## Sr2Ru3O9 (I23)
r2SCAN results
heat of formation: -1.79 eV atom⁻¹

## C₁₀H₉NO₆Zn (P-1, #2)
r²SCAN+rVV10 results
rigidity modulus: 9.9 GPa
modulus of elasticity: 26.2 GPa
Poisson's ratio (μ): 0.32
ρ: 1.98 g/cm3
modulus of hydrostatic compression: 16.2 GPa
universal anisotropy index (5G_V/GR + KV/KR − 6): 9.3

## CoMoTeO6 (P21212)
r²SCAN+U+rVV10 results
Néel transition temperature: 18 K
mean-field ordering temperature: 46 K
Curie–Weiss temperature: -52 K
bandwidth of the spin-wave dispersion: 7.8 meV
maximum magnon velocity v_max: 3.1 km s⁻¹
experiment: Néel temperature = 25 K (from the magnetic susceptibility, on a single crystal)

## Sr₂YSnO₆ (P2₁/c, #14)
r2SCAN results
electronic density of states N(EF) with SO coupling: 0.54 per eV per atom

## Ca₂BiInO₆ (P2₁/c, #14)
r2SCAN results
highest phonon frequency ω_max: 654 cm-1
highest zone-center longitudinal optical phonon frequency: 654 cm-1
⟨ωph⟩: 306 cm-1
Debye temperature θD from the average phonon frequency: 587 K
largest phonon DOS gap: 23 cm-1
zero-point energy correction: 56.9 meV/atom

## C11H9FN2O2 (P-1)
r²SCAN+rVV10 results
average Bader volume per C atom: 9.4 Å^3
average Bader volume per H atom: 5.7 Å^3
average Bader volume per O atom: 17.4 Å^3
average Bader volume per N atom: 12.0 Å^3
average Bader volume per F atom: 15.7 Å^3

## C15 LaRh₂
r2SCAN results
plasma energy ħω_p: 3.7 eV
Fermi velocity vF (rms): 0.48 ×10⁶ m/s
ω_log: 12 meV
coupling-weighted RMS phonon energy: 14 meV
Eliashberg function moment 2∫ω α²F(ω) dω: 61 meV²
phonon energy at which the cumulative electron-phonon coupling λ(ω) reaches half its total: 13 meV

## Ba2HfTaS6 (R-3m)
r2SCAN results
partial DOS of Ba 5d states at EF per eV and Ba atom: 0.019
partial DOS of Hf 5d states at EF per eV and Hf atom: 0.20
partial DOS of Ta 5d states at EF per eV and Ta atom: 0.40
partial DOS of S 3p states at EF per eV and S atom: 0.038

## BaGe(SO4)2 (R-3m)
r2SCAN results
bulk elastic modulus: 62 GPa

## C₂₂H₂₂Cl₂CuN₂O₈S₂ (P-1, #2)
r²SCAN+rVV10 results
onset of opposite-spin states below the top of the valence band: 0.24 eV
energy separation between the spin-up and spin-down conduction band minima: 1.06 eV

## 1111-type CaFeAsF
r2SCAN results
net spin moment: 0.00 Bohr magnetons per atom

## TlCoNbS₃ (P2₁/m, #11)
r²SCAN shifted to the HSE06 gap results
calculated absorption edge offset above Eg: 0.14 eV
E_onset (direct absorption, α = 10/μm): 1.06 eV
α at 589 nm (direct transitions only): 19 per μm
ideal solar conversion efficiency of a 0.5 micron thick PV cell without phonon-assisted absorption: 25.7 %

## melt-quenched amorphous Ga–Zn–Sn–O (34.9 at.% Ga, 2.8 at.% Zn, 2.4 at.% Sn and 59.9 at.% O)
r²SCAN+rVV10 results
remark: a learned potential made the glass
mass density: 5.358 g/cm3
modulus of elasticity: 111.680 GPa
mean number of nearest neighbours around a cation: 4.557
average bond length: 1.908 angstrom
ΔEf: -1.962 eV atom⁻¹

## ordered CuGaS₀.₅Te₁.₅ (C2, #5)
PET-OMat-S+D3(BJ) (machine-learned potential) results
remark: without LO-TO splitting
top zone-centre optical mode: 301 cm-1

## TaNb5Mo6 (Immm), -1.5% biaxial strain in the (100) plane
PBEsol results
atomic volume: 16.1 Å³/atom

## Ga₃Al₃TeSe₂S₃ (P31m, #157), +1% equibiaxial strain in (0001)
r²SCAN+D3(BJ) results
remark: without LO-TO splitting
top zone-centre optical mode: 420 cm-1

## NaFeSe₂ (C2/c, #15)
r2SCAN results
principal EFG component Vzz at the Se site: -10.2 ×10²¹ V/m²
ηQ(Se): 0.50

## Rb3YU2Se6 (C2/m)
r²SCAN+rVV10 results
energy above the convex hull: 3 meV/atom
cohesive energy: 4.68 eV atom⁻¹
ρ: 5.68 g/cm3

## Hf3Ni2Pd2P4 (Pm)
HSE06 results
calculated energy gap: 0.00 eV

## Ga₇Se₁₀ (R32, #155), mobile holes (h⁺)
r²SCAN + spin-orbit coupling results
remark: The holes are so heavy that they may hop rather than move in bands, which the calculation assumes
S at carrier concentration 1e+18 cm⁻³ and T = 900 K: 756 μV K⁻¹
S at carrier concentration 1e+19 cm⁻³ and T = 900 K: 557 μV K⁻¹
S at carrier concentration 1e+20 cm⁻³ and T = 900 K: 359 μV K⁻¹
S at carrier concentration 1e+21 cm⁻³ and T = 900 K: 164 μV K⁻¹

## Rh in Al at 700 K
r2SCAN results
free energy of grain boundary segregation: -0.490 eV
GB segregation energy at the energetically preferred site: -0.704 eV
volume misfit of the solute atom: -6.88 Å^3

## CuC₂O₄·3H₂O (Pcca, #54)
r²SCAN+U+rVV10 results
⟨q_Bader⟩(Cu): 1.34 e
⟨q_Bader⟩(H): 0.65 e
⟨q_Bader⟩(C): 1.75 e
⟨q_Bader⟩(O): -1.25 e

## TlF (thallium monofluoride) (Pbcm, #57)
r²SCAN and r²SCAN+rVV10 results
high-frequency dielectric constant: 4.45
phonon contribution to the static permittivity: 15.5
refractive index n: 2.11
birefringence: 0.054
sub-gap reflectivity R: 0.127
electronic polarizability αe: 5.22 Å³ per formula unit
experiment: refractive index = 2.055 (at 589 nm)

## Ge₅F₁₂ (P2₁/c, #14)
r²SCAN+rVV10 results
n-type DOS effective mass: 4.5 mₑ
effective conduction band density of states (300 K): 2.4e+20 per cm³
gap to the next-higher conduction band: 0.00 eV
hole eff. mass: 4.2 mₑ
DOS effective mass m*_DOS (holes): 7.6 mₑ
hole effective density of states (Nv) at room temperature: 5.3e+20 per cm³